Simulation summary

r²SCAN gives Pt3AgB (C2/m) a Drude plasma energy ħΩ_p of 5.30 eV, a √⟨v_F²⟩ of 6.85 ×10⁵ m/s, a ρ·λ of 13.2 ×10⁻¹⁶ Ω m², a minimum plasma frequency of 5.02 eV, a plasma frequency along the direction where it is highest of 5.72 eV and a product of resistivity and electron mean free path along the most favourable axis of 11.5 ×10⁻¹⁶ Ω m².
r2SCAN+U+rVV10 predicts that TmCrCl6 (C2) has an electron effective mass of 4.70 m₀.
PBEsol+DMFT predicts that a tin-for-indium substitution (next to 2 Ca, 8 In and 2 Rh) in Ca-Rh-In compound CaRhIn4 (Pmma) (1/16 substitution) has a highest long-lived on-site d-electron moment in the paramagnetic (PM) phase of 0.035 μ_B and a max. d-shell μ_inst of 1.124 μ_B.
r²SCAN gives SrNi3Ge2 (P63/mmc) an average QTAIM charge of Sr of 1.37 e, an average QTAIM charge of Ni of -0.22 e and an average QTAIM charge of Ge of -0.35 e.
r²SCAN predicts that the (100) surface of Sr2BiV3O11 (strontium bismuth vanadium oxide) (P-1) (terminated by O over O, from the bulk band edges) has a surface ionisation energy of 6.87 eV.
r2SCAN0 predicts that Rb4H3Cl (Pm-3m) has a calculated bandgap energy of 4.84 eV.
PBEsol+DMFT at 600 K, paramagnetic predicts that V3(BO3)2 (Pnnm) (double counting: following, bands: pbesol, kelvin: 600) has a calculated energy gap of the paramagnetic state from dynamical mean-field theory of 3.3 eV, a maximum persistent local moment μ_loc (one Cartesian component, paramagnetic DMFT) of 2.95 μ_B and a maximum DMFT instantaneous local moment √⟨m_z²⟩ of 3.02 μ_B.
r²SCAN gives AgMg2AlS4 (I-42m) an energy separation between the two highest valence bands of 0.43 eV.
HSE06 predicts that neutral antisite hafnium on the titanium sublattice (next to 4 S and 2 Se) in a sheet of Hf3Ti2S4Se6 (30-atom cell, μ_i = μ_i(pure element)) (remark: doubtful: it includes the strain energy of another functional's geometry) has a ΔE_f of -0.88 eV.
r²SCAN gives the Nb-Cu-Zn compound Nb2Cu3Zn (P63/mmc) a saturation magnetization of 0.31 T and a spin polarization at the Fermi level of -46 %.
PBEsol+DMFT at 600 K with a fixed double counting, paramagnetic predicts that LiCa6Ni5N6 (lithium calcium nickel nitride) (Pmmm) (double counting: fixed, bands: pbesol, kelvin: 600) has a charge gap of the paramagnetic DMFT solution of 0.0 eV, a mass renormalisation factor within DMFT of 3.75, a DMFT electronic specific heat coefficient per formula unit of 153.1 mJ/(mol K²), a maximum persistent local moment μ_loc (one Cartesian component, paramagnetic DMFT) of 0.74 μ_B and a maximum DMFT instantaneous local moment √⟨m_z²⟩ of 1.10 μ_B.
r2SCAN+rVV10 with HSE06 band edges gives interstitial tellurium in ScInTe3 (scandium indium telluride) (Cmc21) (remark: further charges may be stable) a N_unpaired (q = +1) of 1, a N_unpaired (q = 0) of 0.00 and a N_unpaired (q = -2) of 0.00.
PET-OMAD-S+D3(BJ) (machine-learned potential) predicts that Ga3AlTeSe3 (P3m1) (at p = 2 GPa) has an atomic volume of 23.2 A^3/atom.
r²SCAN gives Ag8Te2S (C2/m) an intensity reflection coefficient at 450 nm of 37 %, an intensity reflection coefficient at 550 nm of 38 %, an intensity reflection coefficient at 633 nm of 33 % and an intensity reflection coefficient at 650 nm of 34 %.
r²SCAN gives the (110) surface of MnPt (P4/mmm) a workfunction of 4.48 eV.
r²SCAN predicts that VNi9Ge2 (vanadium nickel germanide) (P4/mmm) has an E_form of -0.23 eV per atom.
revPBE+D3 gives the Ce-In compound CeIn3 (Pm-3m) an atomic volume of 24.8 A^3/atom. When it is measured, the volume is 25.80 Å³/atom (diffraction).
r²SCAN gives the Zr-Fe-Al compound Zr6Fe7Al16 (Fm-3m) an atomic volume of 15.5 A^3/atom.
r²SCAN predicts that Ni15Ge4Si (P4/mmm) has a mean Ni Bader volume of 10.5 Å³, a mean Ge Bader volume of 12.3 Å³ and a mean Si Bader volume of 10.8 Å³.
r²SCAN predicts that Y2Ir2Si (yttrium iridium silicide) (C2/c) has an Im ε_inter at ħω = 0.5 eV of 58, an Im ε_inter at ħω = 0.75 eV of 40, an Im ε_inter at ħω = 1 eV of 31, an Im ε_inter at ħω = 1.25 eV of 27, an Im ε_inter at ħω = 1.5 eV of 21 and an Im ε_inter at ħω = 2 eV of 14.
HSE06 gives NiAg2Mn2O6 (nickel silver manganese oxide) (R-3) (remark: not the ground state) an E_form of -1.20 eV per atom.
r²SCAN gives chalcopyrite CuBSe2 (I-42d) a theoretical density of 5.71 g cm⁻³, a formation energy ΔE_cp relative to the most competing phases of 42 meV per atom and an atomization energy per atom of 3.97 eV per atom.
r2SCAN+rVV10 gives Y2ZnSb (yttrium zinc antimonide) (Amm2) an elastic constant C11 of 131 GPa, an elastic constant C12 of 62.0 GPa, an elastic constant C13 of 26.7 GPa, an elastic constant C22 of 110 GPa, an elastic constant C23 of 45.2 GPa and an elastic constant C33 of 153 GPa.
HSE06 gives the Gd-Ni-Ir compound GdNi2Ir3 (P6/mmm) a calculated bandgap energy of 0.00 eV.
r²SCAN predicts that CaScHf2N4 (calcium scandium hafnium nitride) (Imma) has a Fermi-level density of states g(E_F) in the presence of SOC of 0.15 per eV per atom and a cohesive energy per atom with spin-orbit coupling (SOC) of 6.60 eV per atom.
r²SCAN gives NaAg2LuF8 (sodium silver lutetium fluoride) (I422) a F 2p PDOS per atom integrated over occupied states of 5.6 and a normalized first moment of the occupied F 2p projected density of states about the VBM of -3.04 eV.
derived from AMSET without the carriers' screening of phonons (r2SCAN's bands fitted to HSE06's, with spin-orbit coupling), and from the phonons' Boltzmann equation (r2SCAN) gives skutterudite Rh2Ge3Se3 a p-type zT_max at 600 K with κ_lat extrapolated from 300 K of 0.131.
r2SCAN+rVV10 gives CsIn7S9 (cesium indium sulfide) (Pmmn) an energy above the convex hull of 0.0 meV per atom, an atomization energy per atom of 3.63 eV per atom and a theoretical density of 4.65 g cm⁻³.
r²SCAN predicts that LaPtH5 (lanthanum platinum hydride) (C2/c) has an Im ε_inter at ħω = 3 eV of 2.6 and an Im ε_inter at ħω = 5 eV of 6.5.
PBEsol gives KAlTe2 (C2) a mean distance d_avg of the 2 nearest atoms from the Te site of 2.623 Å.
HSEsol gives CsZn2AlTe4 (cesium zinc aluminum telluride) (P2/c) a calculated bandgap energy of 2.98 eV.
r2SCAN+rVV10 gives Ba6Pd2Au (C2/m) a closest Ba–Pd contact distance of 3.14 Å and a closest Ba–Au contact distance of 3.23 Å.